DFT results

β-quartz SiO₂, uniaxial strain ε = -1.6% along [0001]; optB88-vdW; volume: 14 Å³/atom; vs experiment: unstrained SiO2 (P6222): volume 13.23 Å³/atom (diffraction)
orthorhombic Ca₄SeSF₄ [Cmmm]; r²SCAN; volume: 17 Å³/atom
monoclinic Hf₂ZrS₆ [Cm], uniaxial strain ε = +1% along [100]; SOGGA; volume: 21 Å³/atom
trigonal BiAlTeO₆ [P312]; r²SCAN; volume: 12 Å³/atom
BaPbHfNbO6 [P42/mmc]; r²SCAN; volume: 14 Å³/atom
monoclinic BiInTe₃ [P2₁/m]; r2SCAN+rVV10; volume: 39 Å³/atom
hexagonal ScNiZn [P6̄2m]; r²SCAN; volume: 15 Å³/atom
RbTl3Br8 [C2/m]; r2SCAN+rVV10; volume: 38 Å³/atom
trigonal KCoTeO₆ [P312]; r2SCAN+U; volume: 15 Å³/atom
hexagonal Ti₃C₂Se [P6₃/mmc]; r²SCAN; volume: 12 Å³/atom
Li2Ca2SbBi [P-6m2]; HSE06; volume: 25 Å³/atom
tetragonal Y₂Ir₅InB₂ [P4/mbm]; r²SCAN; volume: 15 Å³/atom